tetragonal Cu1 Ga2 Ti1 (P4/mmm) by r2SCAN+rVV10 -> magnetic moment 0.0 μB per atom
monoclinic ordered Hf0.5Zr0.5SeTe (Pm), two-dimensional (2D) nanosheet, 2 layers by PBE+D3(BJ) -> cleaving energy 0.5 J/m²
rhombohedral In1 Li3 Si2 Zn1 (R3m) by r2SCAN+rVV10 -> volume 16 A^3/atom
antiperovskite Sc3InB (Pm-3m) by r²SCAN -> ρ_calc 4.22 g/cm3, energy above the lowest-energy combination of other phases 77 meV per atom, cohesive energy per atom 4.62 eV per atom, DOS(E_F) 0.83 per eV per atom
tetragonal Mn4 Pd1 Te4 (I-42m) by r2SCAN+rVV10 -> volume 26 A^3/atom
trigonal Ag1 Al3 Cu1 (P3m1) by AM05 -> density of electronic states g(E) within roughly 0.2 eV on either side of the Fermi level 0.283 states/eV per atom
orthorhombic H1 La1 Ni1 Sn1 (Pnma) by r2SCAN+rVV10 -> magnetic moment 0.0 μB per atom
SiSn (R-3m), Al substituting for Sn, 7.14% Al by GGA-PBE (remark: doubtful) -> density of electronic states g(E) within roughly 0.4 eV on either side of the Fermi level 0.211 states/eV per atom
orthorhombic B3 Gd2 (Cmcm) by r²SCAN -> max. atomic moment 7.20 μB, magnetisation μ_0M 2.36 T, absolute DOS spin polarization at E_F 21 %, energetic preference for ferromagnetism over the lowest-lying alternative ordering 0.0 meV per magnetic atom
CaF2-type platinum dialuminide, at 3 GPa by AM05 -> volume 17 A^3/atom [observed: PtAl2 (Fm-3m) at ambient pressure: volume 17.20 Å³/atom (diffraction)]
monoclinic Li2 Mn1 S4 Sn1 (Pc) by r²SCAN -> ρ_calc 2.96 g/cm3, energy above the lowest-energy combination of other phases -15 meV per atom, cohesive energy per atom 3.77 eV per atom [observed: density 2.981 g/cm³ (β, monoclinic, calculated from X-ray cell)]
tetragonal Al3 Co1 Ni1 Pt1 (P4mm) by r²SCAN -> ρλ perpendicular to the c-axis 12.08 10⁻¹⁶ Ω m², ρ × λ parallel to the c axis 13.49 10⁻¹⁶ Ω m², isotropic Poisson ratio (VRH) 0.314, v_L (polycrystal) 5.890 km/s, polycrystalline transverse sound velocity 3.067 km/s, Θ_D (elastic) 440.8 K